Ag₂PtF₆ (P4₂/mnm, tetragonal); r²SCAN; Bader partial charge averaged over Ag sites 0.87 e; Bader partial charge averaged over Pt sites 1.98 e; Bader partial charge averaged over F sites -0.62 e
Tl4Pu3TiS8 (R-3m); r2SCAN+rVV10; Bader partial charge averaged over Tl sites 0.60 e; Bader partial charge averaged over Pu sites 1.78 e; Bader partial charge averaged over Ti sites 1.73 e; Bader partial charge averaged over S sites -1.18 e
D019 WIr₃; vdW-DF3-opt2; electronic DOS in a window of about ±0.2 eV centered on the Fermi energy 0.552 states/eV per atom
PtCu₄Au₄ (I4/mmm, tetragonal); r²SCAN; reflectivity at 450 nm 55 %; reflectivity at 550 nm 63 %; reflectivity at 633 nm 67 %; reflectivity at 650 nm 69 %
Zn₃TeS₂ (I2₁2₁2₁, orthorhombic); r²SCAN; lowest optical-branch frequency at the BZ center (negative for an imaginary mode) 52.38 cm^-1
Fe₅Co₄Sn (R3̄m, rhombohedral); r²SCAN; calculated band-gap energy 0.00 eV
AgSiP (R3m); HSE06; calculated band-gap energy 1.39 eV
crystalline NbTc on amorphous HfO2; r²SCAN (remark: a learned potential made the glass; this method failed its lab check); gate electrode EWF 3.961 eV
C₄H₈N₂NiO₆ (P2₁/c, monoclinic); r2SCAN+U+rVV10; ΔHf -0.78 eV per atom
LaTaSe₄ (Cmc2₁, orthorhombic); MACE-MPA-0 (machine-learned potential) (remark: without LO-TO splitting); highest optical phonon frequency at Γ 232 cm^-1
Mn₂CoSnC (C2/m, monoclinic); r²SCAN; distance between the nearest cobalt and carbon atoms 1.98 Å; distance between the nearest manganese and carbon atoms 2.02 Å; distance between the nearest manganese and tin atoms 2.77 Å
C6H4Cl2 (P21/c); HSE06; calculated band-gap energy 4.90 eV
HfZrTiIr (Imm2, orthorhombic); r²SCAN; total magnetic moment per atom 0.00 μB per atom
Rh₂WIn (P4/mmm, tetragonal); r²SCAN; atomic volume 15.5 A^3/atom
Rb₄InI₅ (I4, tetragonal); r2SCAN+rVV10; occupied I 5p band center relative to the valence band maximum -1.65 eV
LiMnAsO₄ (Pnma, orthorhombic); r2SCAN+U; one-dimensional rms displacement of Li atoms at 298 K 0.150 Å; one-dimensional rms displacement of Mn atoms at 298 K 0.085 Å; one-dimensional rms displacement of As atoms at 298 K 0.074 Å; one-dimensional rms displacement of O atoms at 298 K 0.098 Å
Y₂Mo₄O₁₅ (P2₁/c, monoclinic), conduction-band electrons; HSE06+SOC; thermoelectric power at 300 K and a carrier density of 1e+18 cm⁻³ -614 μV K⁻¹; thermoelectric power at 300 K and a carrier density of 1e+19 cm⁻³ -416 μV K⁻¹; thermoelectric power at 300 K and a carrier density of 1e+20 cm⁻³ -224 μV K⁻¹
Cs₂TlVSe₄ (I4̄2m, tetragonal); r2SCAN+rVV10; E_above_hull 33 meV atom⁻¹; cohesive energy (E_coh) 3.52 eV per atom; ρ 5.03 g/cm^3; formation energy with SOC -1.049 eV per atom
Y₂Cu₃Ga₅ (Ibam, orthorhombic); r²SCAN; product of resistivity and electron mean free path along the least favourable axis 15.3 ×10⁻¹⁶ Ω m²
Rb2IrCl6 (Fm-3m); HSE06; max abs(m) in Ir atomic spheres 0.62 μ_B
CdIn₂SnAs₄ (I4̄2m, tetragonal); r2SCAN+SOC (remark: The undoped crystal's own electrons and holes change the coefficient by 10 μV/K or more up to 10¹⁹ per cm³ at 300 K, up to 10¹⁹ at 600 K and up to 10²⁰ at 900 K, and the second set's often at heavier doping and lower temperature too. Those values, of which some even have their sign reversed, hang on the gap, and on giving electrons and holes the same relaxation time. r2SCAN usually makes a gap too narrow. HSE06 gives these bands a gap of 0.30 eV); intrinsic electrical conductivity in the a direction divided by the relaxation time at 300 K 0.30 ×10¹⁸ per Ω m s; intrinsic electrical conductivity in the a direction divided by the relaxation time at 600 K 0.87 ×10¹⁸ per Ω m s; intrinsic electrical conductivity in the a direction divided by the relaxation time at 900 K 1.7 ×10¹⁸ per Ω m s; conductivity-to-relaxation-time ratio (undoped, c direction, 300 K) 0.37 ×10¹⁸ per Ω m s; conductivity-to-relaxation-time ratio (undoped, c direction, 600 K) 1.0 ×10¹⁸ per Ω m s; conductivity-to-relaxation-time ratio (undoped, c direction, 900 K) 1.9 ×10¹⁸ per Ω m s
Er2Mg2Ru (I4/mmm), (101) surface, ending in half a plane of Ru over Mg; r²SCAN; γ_surf 1.32 J/m^2
VP₂O₇ (P1̄, triclinic); r2SCAN+U; elastic modulus c45 5.7 GPa; elastic modulus c46 4.1 GPa; elastic modulus c56 -20.2 GPa
Ca₄As₃ (I4̄3d, cubic); r2SCAN+rVV10; atomic volume 25.0 A^3/atom; vs expt.: Ca4As3 (Pbam): volume 25.64 Å³/atom (150 K, diffraction)
YLu2ScO6 (P1); r²SCAN; lowest optical-branch frequency at the BZ center (negative for an imaginary mode) 88.92 cm^-1; average high-frequency dielectric constant 3.912; orientationally averaged refractive index in the long-wavelength limit 1.978
PdZn₃N (Pm3̄m, cubic); SevenNet-l3i5 (machine-learned potential); G_VRH 35.26 GPa; modulus of elasticity (Hill average) 98.17 GPa; C11 215.4 GPa; C12 120.0 GPa; C44 28.76 GPa; VRH Poisson's ratio 0.392
TiO(CO₃) (Pnma, orthorhombic); r2SCAN+rVV10; calculated band-gap energy 2.13 eV
BeTe (R3̄m, rhombohedral); r2SCAN+rVV10 (remark: without LO-TO splitting); highest optical phonon frequency at Γ 471 cm^-1; vs expt.: BeTe (F-43m): highest zone-centre phonon 461 cm⁻¹ (film, Raman scattering)
BaZrV₂O₈ (P3̄m1, trigonal), holes in the valence band; HSE06+SOC; maximum power factor per unit relaxation time (PF/τ) at 300 K 7.9 ×10¹⁰ W/(m K² s); maximum power factor per unit relaxation time (PF/τ) at 600 K 23 ×10¹⁰ W/(m K² s); maximum power factor per unit relaxation time (PF/τ) at 900 K 34 ×10¹⁰ W/(m K² s)
Ti₃Ga₅ (Pmmm, orthorhombic); MACE-MPA-0 (machine-learned potential); B0 115 GPa
YCuS₂ (P3m1, trigonal); PBEsol; low-frequency dielectric constant 15.2
Ba2Mg3In4Ga (P-4m2); r²SCAN; imaginary dielectric function ε2 (interband only) at 0.5 eV 59; imaginary dielectric function ε2 (interband only) at 0.75 eV 28; imaginary dielectric function ε2 (interband only) at 1 eV 24; imaginary dielectric function ε2 (interband only) at 1.25 eV 17; imaginary dielectric function ε2 (interband only) at 1.5 eV 17; imaginary dielectric function ε2 (interband only) at 2 eV 19